33R-SiC (R3m), +1% biaxial strain in the (11-20) plane; r2SCAN meta-GGA (remark: without LO-TO splitting); highest Γ-point phonon frequency: 944 cm-1 [experimental value: unstrained SiC (3C (zinc blende), F-43m): highest zone-centre phonon = 797.5 cm⁻¹ (292 K, FTIR reflectance)]